Reported measurements

HoMnO3 (hexagonal, P63cm, 30 atoms per cell, polycrystal, 298 K, X-ray diffraction) | measured | unit cell volume 371.7 Å³
Fe3O4 (spinel, Fd-3m, 56 atoms per cell) | measured | unit cell volume 591.4 Å³
Ca2Al2SiO7 (gehlenite, P-421m, Z = 2) | measured | unit cell volume 301.6 Å³
CsBr (cubic CsCl type, Pm-3m, 2 atoms per cell, quoted experimental value) | measured | unit cell volume 78.95 Å³
MgBi2O6 (trirutile, P42/mnm, Z = 2, X-ray diffraction) | measured | unit cell volume 226.4 Å³
Ba8Re2W3O24 (R-3m, hexagonal axes, Z = 3, diffraction) | measured | unit cell volume 1625 Å³
LuAlB4 (Pbam, 24 atoms per cell, 299 K, diffraction) | measured | unit cell volume 237.2 Å³
Ba3NdRu2O9 (6H perovskite, P63/mmc, Z = 2) | measured | unit cell volume 449.8 Å³
Sr11Os4O24 (C2/c, Z = 4, diffraction) | measured | unit cell volume 2249 Å³
PrAlO3 (R-3c, hexagonal axes, Z = 6, neutron powder diffraction) | measured | unit cell volume 319.9 Å³
Mn2AlB2 (orthorhombic Fe2AlB2-type MAB phase, Cmmm, 10 atoms per cell, single crystal) | measured | unit cell volume 93.18 Å³
MnCoSn (alloy, P63/mmc, 6 atoms per cell, neutron diffraction) | measured | unit cell volume 84.16 Å³
MnS2 (Pa-3, Z = 4, diffraction) | measured | unit cell volume 226.6 Å³
TbAl2 (Fd-3m, Z = 8) | measured | unit cell volume 487.4 Å³
TiMnO3 (R-3, hexagonal axes, Z = 6, diffraction) | measured | unit cell volume 326.7 Å³
W (β-W, Pm-3n, 8 atoms per cell) | measured | unit cell volume 127.9 Å³
VOPO4 (P42/mbc, 56 atoms per cell, powder X-ray diffraction) | measured | unit cell volume 705.8 Å³
U3Ga5 (Cmcm, Z = 4, diffraction) | measured | unit cell volume 668.1 Å³
Ni12P5 (LT, I4/m, Z = 2, XRD) | measured | unit cell volume 379.2 Å³
YCr4Al8 (CeMn4Al8 type, I4/mmm, 26 atoms per cell) | measured | unit cell volume 409.2 Å³
ErBe13 (NaZn13 type, Fm-3c, Z = 8) | measured | unit cell volume 1066 Å³
Cs2SnCl6 (cubic, Fm-3m, Z = 4) | measured | unit cell volume 1119 Å³
K3V3As2O14 (Pnma, Z = 4, 298 K, diffraction) | measured | unit cell volume 1310 Å³
GaP (F-43m, 8 atoms per cell, powder X-ray diffraction) | measured | unit cell volume 161.9 Å³
Cu2ZnSiTe4 (tetragonal, I-42m, Z = 2) | measured | unit cell volume 418.9 Å³
CuH3C3S3N3Cl (Pa-3, 112 atoms per cell, 302 K, diffraction) | measured | unit cell volume 1621 Å³
La2Pd2O5 (P42/m, Z = 2, diffraction) | measured | unit cell volume 253 Å³
TiAs (B8, P63/mmc, Z = 2) | measured | unit cell volume 70.07 Å³
C2H2O (P-1, Z = 4, 298 K, diffraction) | measured | unit cell volume 193.4 Å³
Mg17Al12 (α-Mn type (A12), I-43m, Z = 2) | measured | unit cell volume 1164 Å³
Cs2SnAs2Se9 (P21, Z = 2, 296 K, diffraction) | measured | unit cell volume 868.6 Å³
RbCaCO3F (P-62m, 21 atoms per cell, 293 K, diffraction) | measured | unit cell volume 325.8 Å³